Calculated properties

Calculations on Ca3Hf2Ta2O12 [Pn-3] with r²SCAN yield a total magnetic moment per atom of 0.00 Bohr magnetons per atom.
Calculations on Ta5OsSi2 [#140] with GGA-PBE yield a ρ_calc of 14.45 g/cc, an E_hull (compound itself excluded from the hull) of 107 meV/atom, a cohesive energy E_c of 7.69 eV per atom and an electronic density of states at the Fermi level N(E_F) of 0.66 per eV per atom.
With GGA-PBEsol, we obtain for LiAgCl2 [#123] a longitudinal wave velocity of the polycrystalline aggregate of 3.976 km s⁻¹, a transverse sound velocity v_t of the polycrystalline aggregate of 1.798 km s⁻¹ and a θ_D from the mean sound velocity of 226.0 K.
With r²SCAN, we obtain for Rb2AgCuI4 [I-42m] a ρ_calc of 4.92 g/cc, an E_hull (compound itself excluded from the hull) of 46 meV/atom and a cohesive energy E_c of 2.62 eV per atom.
With WC, we obtain for HfGeO4 [P-421m] a hole effective mass (harmonic mean over directions) of 1.916 m_e.
Calculations on perovskite YMnO3 with PBEsol+DMFT at 600 K yield a smaller of the magnetic-ion shares of the valence and conduction band edge states in DMFT, taken as 0 when no gap exists or a wide band sets it of 67 % and a mean persistent Mn moment (DMFT) of 3.9 μB.
Calculations on ZrI3 [#193] with r2SCAN+rVV10 yield a width of the transparency window above the lowest plasmon of 1.43 eV, a width of the photon-energy interval showing hyperbolic behaviour of 1.13 eV, a C* value in CIELAB colour space of 12, a CIE L* of 49, an a* of 1 and a CIELAB yellow-blue coordinate b* of -12.
With GLLB-SC, we obtain for wurtzite ZnS [P63mc] (+3% biaxial strain in the (0001) plane) a hole effective mass (harmonic mean over directions) of 0.432 m_e. When unstrained ZnS (P63mc) is measured, the hole mass is 1.4 m_e (along c, top).
With r2SCAN with the coupling to phonons, we obtain for AgCdAl8 [#156] a r2SCAN Sommerfeld coefficient of 10.93 mJ/(mol K²).
Calculations on InGaMgO4 [#160] (+1.5% equibiaxial strain in (0001)) with PET-OMat-S (machine-learned potential) yield an atomic volume of 12.3 A^3/atom.
With GGA-PBEsol, we obtain for a neutral Te vacancy in a sheet of WSeTe (36-atom cell) a calculated maximum bandgap in the neighbourhood of the Fermi energy of 1.113 eV and a calculated electronic gap between occupied and empty levels of 1.113 eV.
Calculations on AlB2P3O12 [#1] with r²SCAN (remark: without LO-TO splitting) yield a highest-frequency Γ mode without LO–TO splitting of 1279 cm-1.